{"compound": "Ni4 O9 Ta2", "space_group": "P-3c1, no. 165", "system": "at 600 K", "method": "r²SCAN+U", "phononic part of the thermal conductivity for heat flow along the crystallographic a axis [W/(m K)]": 4.0, "lattice thermal conductivity κl in the b direction [W/(m K)]": 4.0, "lattice thermal conductivity κl in the c direction [W/(m K)]": 3.8}
{"compound": "calcium pyroniobate", "space_group": "C2/m, no. 12", "system": "at 600 K", "method": "DFT (r2SCAN)", "lattice thermal conductivity κL [W/(m K)]": 2.6, "κ_lat without phonon-isotope scattering [W/(m K)]": 2.6, "lattice thermal conductivity at a crystallite size of 100 nm [W/(m K)]": 2.2, "lattice component of thermal diffusivity [mm²/s]": 1.1, "isochoric heat capacity per unit volume [MJ/(m³ K)]": 2.39, "specific-heat-weighted anharmonic phonon linewidth in percent of frequency": 6.6}
{"compound": "ordered SrSe0.8S0.2", "space_group": "I4/mmm, no. 139", "system": "at 600 K", "method": "r²SCAN+rVV10", "lattice thermal conductivity κL [W/(m K)]": 4.7, "κ_lat without phonon-isotope scattering [W/(m K)]": 4.8, "lattice thermal conductivity at a crystallite size of 100 nm [W/(m K)]": 3.5, "lattice component of thermal diffusivity [mm²/s]": 3.4, "isochoric heat capacity per unit volume [MJ/(m³ K)]": 1.38, "specific-heat-weighted anharmonic phonon linewidth in percent of frequency": 2.4}
{"compound": "Er3 Nd1 S6", "space_group": "P21/m, no. 11", "system": "at 300 K", "method": "DFT (r2SCAN)", "lattice thermal conductivity κL [W/(m K)]": 3.5, "κ_lat without phonon-isotope scattering [W/(m K)]": 3.6, "lattice thermal conductivity at a crystallite size of 100 nm [W/(m K)]": 2.3, "lattice component of thermal diffusivity [mm²/s]": 2.1, "isochoric heat capacity per unit volume [MJ/(m³ K)]": 1.66, "specific-heat-weighted anharmonic phonon linewidth in percent of frequency": 1.7}
{"compound": "MgHfNi2Bi2", "space_group": "I-42d", "system": "at 300 K", "method": "DFT (r2SCAN)", "lattice thermal conductivity κL [W/(m K)]": 7.3, "κ_lat without phonon-isotope scattering [W/(m K)]": 7.3, "lattice thermal conductivity at a crystallite size of 100 nm [W/(m K)]": 4.2, "lattice component of thermal diffusivity [mm²/s]": 3.7, "isochoric heat capacity per unit volume [MJ/(m³ K)]": 1.99, "specific-heat-weighted anharmonic phonon linewidth in percent of frequency": 0.78}
{"compound": "B2 Bi1 F1 O4", "space_group": "P32, no. 145", "system": "at 600 K", "method": "DFT (r2SCAN)", "lattice thermal conductivity κL [W/(m K)]": 1.7, "κ_lat without phonon-isotope scattering [W/(m K)]": 1.7, "lattice thermal conductivity at a crystallite size of 100 nm [W/(m K)]": 1.5, "lattice component of thermal diffusivity [mm²/s]": 0.51, "isochoric heat capacity per unit volume [MJ/(m³ K)]": 3.30, "specific-heat-weighted anharmonic phonon linewidth in percent of frequency": 4.1}
{"compound": "Ca3 Ir1 O6", "space_group": "R-3, no. 148", "system": "at 600 K", "method": "DFT (r2SCAN)", "phononic part of the thermal conductivity for heat flow along the crystallographic a axis [W/(m K)]": 3.9, "lattice thermal conductivity κl in the b direction [W/(m K)]": 3.9, "lattice thermal conductivity κl in the c direction [W/(m K)]": 3.5}
{"compound": "Ba1 F4 O1 V1", "space_group": "Fdd2, no. 43", "system": "at 300 K", "method": "r²SCAN+U", "lattice thermal conductivity κL [W/(m K)]": 0.93, "κ_lat without phonon-isotope scattering [W/(m K)]": 0.93, "lattice thermal conductivity at a crystallite size of 100 nm [W/(m K)]": 0.87, "lattice component of thermal diffusivity [mm²/s]": 0.38, "isochoric heat capacity per unit volume [MJ/(m³ K)]": 2.41, "specific-heat-weighted anharmonic phonon linewidth in percent of frequency": 5.8}
{"compound": "As1 Cu1 O4 Tl1", "space_group": "C2/c, no. 15", "system": "at 600 K", "method": "DFT (r2SCAN)", "phononic part of the thermal conductivity for heat flow along the crystallographic a axis [W/(m K)]": 0.69, "lattice thermal conductivity κl in the b direction [W/(m K)]": 0.92, "lattice thermal conductivity κl in the c direction [W/(m K)]": 0.50}
{"compound": "ordered Ta0.5Nb0.5ON", "space_group": "C2/m, no. 12", "system": "at 300 K", "method": "DFT (r2SCAN)", "phononic part of the thermal conductivity for heat flow along the crystallographic a axis [W/(m K)]": 6.3, "lattice thermal conductivity κl in the b direction [W/(m K)]": 12, "lattice thermal conductivity κl in the c direction [W/(m K)]": 6.0}
{"compound": "Tl2Mn2O7", "space_group": "Fd-3m", "system": "at 600 K", "method": "r²SCAN+U", "lattice thermal conductivity κL [W/(m K)]": 2.0, "κ_lat without phonon-isotope scattering [W/(m K)]": 2.0, "lattice thermal conductivity at a crystallite size of 100 nm [W/(m K)]": 1.8, "lattice component of thermal diffusivity [mm²/s]": 0.57, "isochoric heat capacity per unit volume [MJ/(m³ K)]": 3.47, "specific-heat-weighted anharmonic phonon linewidth in percent of frequency": 7.0}
{"compound": "vanadium dioxide(M)", "system": "at 300 K", "method": "r²SCAN+U", "lattice thermal conductivity κL [W/(m K)]": 5.4, "κ_lat without phonon-isotope scattering [W/(m K)]": 5.4, "lattice thermal conductivity at a crystallite size of 100 nm [W/(m K)]": 4.7, "lattice component of thermal diffusivity [mm²/s]": 1.7, "isochoric heat capacity per unit volume [MJ/(m³ K)]": 3.14, "specific-heat-weighted anharmonic phonon linewidth in percent of frequency": 4.3, "observed": "thermal conductivity = 3.5 W/(m K) (polycrystal, 99% dense, 295 K, laser flash)"}